Calculated properties

Task: estimate the r2SCAN+rVV10 result for monoclinic In2PuSe4Y (P2/m).
Answer: computed direct gap E_g^dir 0.87 eV and bandgap calculated with spin–orbit coupling (SOC) 0.66 eV

Q: What does r2SCAN give for trigonal AsO8P2Rb (P-3)?
A: The computed direct gap E_g^dir is 4.36 eV.

Task: estimate the HSE06 result for trigonal Ba2ClH3 (P-3m1).
Answer: computed direct gap E_g^dir 3.49 eV and bandgap calculated with spin–orbit coupling (SOC) 3.04 eV

Task: estimate the r2SCAN result for PmHoO2Te (P21/m) (remark: 4f levels left out).
Answer: computed direct gap E_g^dir 2.76 eV, bandgap calculated with spin–orbit coupling (SOC) 2.00 eV and computed direct gap E_g,dir with spin-orbit coupling included 2.67 eV

Q: What does HSE06 give for orthorhombic CdPbRb2 (Cmcm)?
A: The computed direct gap E_g^dir is 0.60 eV, the bandgap calculated with spin–orbit coupling (SOC) is 0.42 eV and the computed direct gap E_g,dir with spin-orbit coupling included is 0.73 eV.

Q: What does RPBE give for monoclinic O12Rb2Se4Zn3 (P21/c)?
A: The computed direct gap E_g^dir is 4.17 eV.

Q: What does HSE06 give for InRhF6 (C2/m)?
A: The computed direct gap E_g^dir is 4.06 eV and the bandgap calculated with spin–orbit coupling (SOC) is 3.98 eV.

Q: What does HSE06 give for orthorhombic C8H12B2N4O5 (P21212)?
A: The computed direct gap E_g^dir is 4.91 eV and the bandgap calculated with spin–orbit coupling (SOC) is 4.84 eV.

Task: estimate the HSE06 result for trigonal As2Cs2S6Sn (P-3m1).
Answer: computed direct gap E_g^dir 1.21 eV, bandgap calculated with spin–orbit coupling (SOC) 1.21 eV and computed direct gap E_g,dir with spin-orbit coupling included 1.21 eV

Task: estimate the HSE06 result for monoclinic Mo5O8Sn (P21/c).
Answer: computed direct gap E_g^dir 0.39 eV

Task: estimate the HSE06 result for tetragonal YNbO4 (I41/a).
Answer: computed direct gap E_g^dir 5.64 eV and bandgap calculated with spin–orbit coupling (SOC) 5.46 eV
Experiment gives YNbO4 (monoclinic fergusonite, C2/c) a band gap of 4.55 eV (powder, UV-vis diffuse reflectance).

Task: estimate the HSE06 result for hexagonal BaCeN2 (P63/mmc).
Answer: computed direct gap E_g^dir 1.71 eV and bandgap calculated with spin–orbit coupling (SOC) 1.50 eV

Q: What does HSE06 give for trigonal ordered Cs0.5Rb1.5CrO4 (P-3m1)?
A: The computed direct gap E_g^dir is 4.63 eV and the bandgap calculated with spin–orbit coupling (SOC) is 4.51 eV.

Q: What does HSE06 give for monoclinic Al3F5H4 (C2/c)?
A: The computed direct gap E_g^dir is 6.14 eV.

Task: estimate the HSE06 result for CsRb2AsS4 (I-42m).
Answer: computed direct gap E_g^dir 3.31 eV and bandgap calculated with spin–orbit coupling (SOC) 3.27 eV

Q: What does HSE06 give for Rb2MnU2Se6 (C2/m)?
A: The computed direct gap E_g^dir is 1.88 eV.

Q: What does HSE06 give for trigonal AgO6TaTe (P-31c)?
A: The computed direct gap E_g^dir is 2.44 eV, the bandgap calculated with spin–orbit coupling (SOC) is 2.26 eV and the computed direct gap E_g,dir with spin-orbit coupling included is 2.40 eV.

Task: estimate the r2SCAN+rVV10 result for Pb2Cu(OH)2Cl3 (I41/acd).
Answer: computed direct gap E_g^dir 2.01 eV and bandgap calculated with spin–orbit coupling (SOC) 1.67 eV

Task: estimate the HSE06 result for alpha-P2Zn.
Answer: computed direct gap E_g^dir 2.30 eV, density 3.53 g/cm³ and E_compound − E_competing phases -116 meV/atom
In the lab, P2Zn (P43212) shows a smallest direct gap of 2.46 eV (optical spectra) and a density of 3.51 g/cm³ (tetragonal).

Q: What does r2SCAN+rVV10 give for PtS2 (R-3m)?
A: The computed direct gap E_g^dir is 1.35 eV and the bandgap calculated with spin–orbit coupling (SOC) is 1.17 eV.
When PtS2 (P-3m1) is measured, the band gap is 0.95 eV (layer-type structure).

Task: estimate the HSE06 result for monoclinic CeK2SrTe4 (P2/m).
Answer: computed direct gap E_g^dir 1.41 eV, bandgap calculated with spin–orbit coupling (SOC) 0.87 eV and computed direct gap E_g,dir with spin-orbit coupling included 1.14 eV

Q: What does HSE06 give for monoclinic Ba5Mo4O18Sn (C2)?
A: The computed direct gap E_g^dir is 3.63 eV, the bandgap calculated with spin–orbit coupling (SOC) is 3.62 eV, the density is 5.69 g/cm³ and the E_compound − E_competing phases is 109 meV/atom.

Task: estimate the HSE06 result for trigonal As3Co2NaTiW (P3m1).
Answer: computed direct gap E_g^dir 1.55 eV

Task: estimate the HSE06 result for Sr3CuMnO6 (C2/c).
Answer: computed direct gap E_g^dir 3.77 eV

Task: estimate the GW (G₀W₀@r2SCAN) result for rhombohedral CsLaS2 (R-3m).
Answer: computed direct gap E_g^dir 4.13 eV, quasiparticle renormalization factor Z at the VBM 0.77, quasiparticle residue at the bottom of the conduction band 0.82, bandgap calculated with spin–orbit coupling (SOC) 3.83 eV and computed direct gap E_g,dir with spin-orbit coupling included 4.07 eV

Q: What does HSE06 give for NdMoO4 (P21/c) (remark: 4f levels left out)?
A: The computed direct gap E_g^dir is 1.52 eV and the bandgap calculated with spin–orbit coupling (SOC) is 1.48 eV.

Task: estimate the HSE06 result for tetragonal Cs2F8KPa (I-4m2).
Answer: computed direct gap E_g^dir 6.73 eV, bandgap calculated with spin–orbit coupling (SOC) 6.52 eV and computed direct gap E_g,dir with spin-orbit coupling included 6.52 eV

Q: What does HSE06 give for monoclinic Ac2Rb2S6Zr (C2/m)?
A: The computed direct gap E_g^dir is 3.26 eV, the bandgap calculated with spin–orbit coupling (SOC) is 3.22 eV and the computed direct gap E_g,dir with spin-orbit coupling included is 3.25 eV.

Q: What does r2SCAN+U give for monoclinic CCrK3O7P (P21/m)?
A: The computed direct gap E_g^dir is 2.22 eV.

Q: What does HSE06 give for orthorhombic Br3Ca2Cl4Cs3 (Immm)?
A: The computed direct gap E_g^dir is 6.10 eV and the bandgap calculated with spin–orbit coupling (SOC) is 5.84 eV.

Q: What does r2SCAN give for Ca3La2N4 (Cc)?
A: The computed direct gap E_g^dir is 0.63 eV.

Q: What does HSE06 give for orthorhombic La2O8S2Ta3 (Pnnm)?
A: The computed direct gap E_g^dir is 1.84 eV, the bandgap calculated with spin–orbit coupling (SOC) is 1.81 eV and the computed direct gap E_g,dir with spin-orbit coupling included is 1.83 eV.